Calculated properties

| compound | space group | case | theory | remark | result | experiment |
|---|---|---|---|---|---|---|
| V5Si3 | I4/mcm | - | r2SCAN | - | hull distance 0.0 meV atom⁻¹; E<sub>coh</sub> per atom 5.29 eV atom⁻¹; N(E<sub>F</sub>) 0.58 per eV per atom; γ<sub>band</sub> 10.88 mJ/(mol K²); mass density 5.48 g/cm^3 | density 5.27 g/cm³ (specific gravity) |
| Ce<sub>3</sub>Sn | No. 221 | - | r2SCAN | - | hull distance 0.0 meV atom⁻¹; E<sub>coh</sub> per atom 4.32 eV atom⁻¹; N(E<sub>F</sub>) 1.44 per eV per atom; γ<sub>band</sub> 13.56 mJ/(mol K²); mass density 7.73 g/cm^3; formation energy per atom including spin-orbit coupling -0.516 eV atom⁻¹ | Sommerfeld coefficient 664 mJ/(mol K²) (the magnetic part of C/T, at 0.4 K, from the heat capacity, on a polycrystal) |
| Ca<sub>2</sub>GaSi<sub>2</sub> | No. 12 | - | r2SCAN | - | hull distance 56 meV atom⁻¹; E<sub>coh</sub> per atom 3.78 eV atom⁻¹; N(E<sub>F</sub>) 0.39 per eV per atom; γ<sub>band</sub> 4.55 mJ/(mol K²); mass density 3.06 g/cm^3 | - |
| Bi<sub>2</sub>(SeO<sub>3</sub>)<sub>2</sub>(SeO<sub>4</sub>) | No. 15 | - | r²SCAN+rVV10, harmonic, at constant volume | - | harmonic phonon specific heat C<sub>ph</sub> at 298 K using the r2SCAN functional 286 J/(mol K) | - |
| NbSi<sub>2</sub>C<sub>3</sub> | No. 119 | - | PBEsol | - | lowest optical phonon frequency at Γ (imaginary shown as negative) 159.2 cm-1; orientation-averaged linear thermal expansion coefficient α<sub>L</sub>(300 K) 1.208 10⁻⁶/K; overall Grueneisen parameter (T = 300 K) 0.314; heat capacity at 300 K under constant pressure 99.72 J/(mol K); S(298.15 K) 90.30 J/(mol K) | - |
| Pd<sub>2</sub>Cu | No. 139 | - | PBEsol+DMFT | - | electronic specific heat coefficient 8.358 mJ/(mol K²) | - |
| Sr2CoB10 | Pbam | - | r2SCAN | - | hull distance 64 meV atom⁻¹; E<sub>coh</sub> per atom 5.82 eV atom⁻¹; N(E<sub>F</sub>) 0.02 per eV per atom; γ<sub>band</sub> 0.8 mJ/(mol K²); mass density 4.15 g/cm^3 | - |
| TiMn<sub>3</sub>Ga<sub>2</sub>C<sub>2</sub> | No. 156 | - | r2SCAN | - | hull distance 78 meV atom⁻¹; E<sub>coh</sub> per atom 4.72 eV atom⁻¹; N(E<sub>F</sub>) 0.34 per eV per atom; γ<sub>band</sub> 6.48 mJ/(mol K²); mass density 6.61 g/cm^3 | - |
| Mn<sub>7</sub>CrCo | No. 42 | - | PBEsol+DMFT | - | electronic specific heat coefficient 55.359 mJ/(mol K²) | - |
| Ru<sub>4</sub>Co<sub>2</sub>PtNi | No. 38 | - | PBEsol+DMFT | - | electronic specific heat coefficient 53.936 mJ/(mol K²) | - |
| BaSrPd2 | Pmc21 | - | r2SCAN | - | hull distance 23 meV atom⁻¹; E<sub>coh</sub> per atom 3.58 eV atom⁻¹; N(E<sub>F</sub>) 0.17 per eV per atom; γ<sub>band</sub> 1.56 mJ/(mol K²); mass density 6.30 g/cm^3 | - |
| melt-quenched amorphous germanium-tellurium-selenium (34 at.% Ge, 23 at.% Te and 43 at.% Se) | - | - | r²SCAN+rVV10 | a learned potential made the glass | S<sub>vib</sub> at T = 300 K 5.06 k_B per atom; phonon zero-point energy 25.7 meV atom⁻¹ | - |
| HfFeRhGa | No. 216 | - | r2SCAN | - | hull distance 107 meV atom⁻¹; E<sub>coh</sub> per atom 5.37 eV atom⁻¹; N(E<sub>F</sub>) 0.10 per eV per atom; γ<sub>band</sub> 0.92 mJ/(mol K²); mass density 11.69 g/cm^3; formation energy per atom including spin-orbit coupling -0.552 eV atom⁻¹ | - |
| HfNb5 | Cmmm | - | r2SCAN | - | hull distance 43 meV atom⁻¹; E<sub>coh</sub> per atom 6.38 eV atom⁻¹; N(E<sub>F</sub>) 1.50 per eV per atom; γ<sub>band</sub> 21.24 mJ/(mol K²); mass density 9.55 g/cm^3; formation energy per atom including spin-orbit coupling 0.041 eV atom⁻¹ | - |
| RbCu<sub>2</sub>CrS<sub>4</sub> | No. 40 | - | r2SCAN | - | hull distance 31 meV atom⁻¹; E<sub>coh</sub> per atom 3.75 eV atom⁻¹; N(E<sub>F</sub>) 0.31 per eV per atom; γ<sub>band</sub> 5.92 mJ/(mol K²); mass density 3.58 g/cm^3 | - |
| La<sub>2</sub>Mg<sub>4</sub>RhAu | No. 38 | - | r2SCAN | - | hull distance 0.0 meV atom⁻¹; E<sub>coh</sub> per atom 3.47 eV atom⁻¹; N(E<sub>F</sub>) 0.52 per eV per atom; γ<sub>band</sub> 9.76 mJ/(mol K²); mass density 5.84 g/cm^3; formation energy per atom including spin-orbit coupling -0.528 eV atom⁻¹ | - |
| Ca3La2N4 | C2/m | - | PET-OMat, harmonic, on a structure that the potential relaxed and DFT didn't | - | first phononic band gap edge ratio from a machine-learned interatomic potential (upper/lower, 1 when there is no gap) 1; E<sub>ZP</sub> (ML potential) 44.0 meV atom⁻¹; vibrational entropy at 298 K from a machine-learning potential 237.6 J/(mol K) | - |
| YIn(PO<sub>4</sub>)<sub>2</sub> | No. 119 | - | r2SCAN | - | molar heat capacity at constant volume at 50 K 25 J/(mol K); molar heat capacity at constant volume at 100 K 80 J/(mol K); molar heat capacity at constant volume at 200 K 155 J/(mol K); molar heat capacity at constant volume at 298 K 198 J/(mol K); molar heat capacity at constant volume at 600 K 260 J/(mol K); molar heat capacity at constant volume at 1000 K 283 J/(mol K) | - |
| LiZrSe<sub>2</sub> | No. 164 | - | r2SCAN | - | molar heat capacity at constant volume at 50 K 27.6 J/(mol K); molar heat capacity at constant volume at 100 K 62.4 J/(mol K); molar heat capacity at constant volume at 200 K 87.2 J/(mol K); molar heat capacity at constant volume at 298 K 93.6 J/(mol K); molar heat capacity at constant volume at 600 K 98.4 J/(mol K); molar heat capacity at constant volume at 1000 K 99.2 J/(mol K) | - |
| CaHg3F8 | Pm-3m | - | r2SCAN | - | orientation-averaged linear thermal expansion coefficient α<sub>L</sub>(300 K) 18.02 10⁻⁶/K; heat capacity at 300 K under constant pressure 281.2 J/(mol K); S(298.15 K) 359.2 J/(mol K) | - |
| HfZr<sub>2</sub>CrC<sub>4</sub> | No. 2 | C2/m configuration | PBEsol+DMFT | - | electronic specific heat coefficient 44.624 mJ/(mol K²) | - |
| YCuO<sub>3</sub> | No. 167 | - | PBEsol+DMFT | - | electronic specific heat coefficient 4.230 mJ/(mol K²) | - |
| Ni<sub>2</sub>CuAuSe<sub>8</sub> | No. 12 | - | PBEsol+DMFT | - | electronic specific heat coefficient 15.35 mJ/(mol K²) | - |
| MgIrSn | No. 216 | - | r2SCAN | - | hull distance 11 meV atom⁻¹; E<sub>coh</sub> per atom 4.43 eV atom⁻¹; N(E<sub>F</sub>) 0.49 per eV per atom; γ<sub>band</sub> 3.45 mJ/(mol K²); mass density 9.18 g/cm^3; formation energy per atom including spin-orbit coupling -0.376 eV atom⁻¹ | - |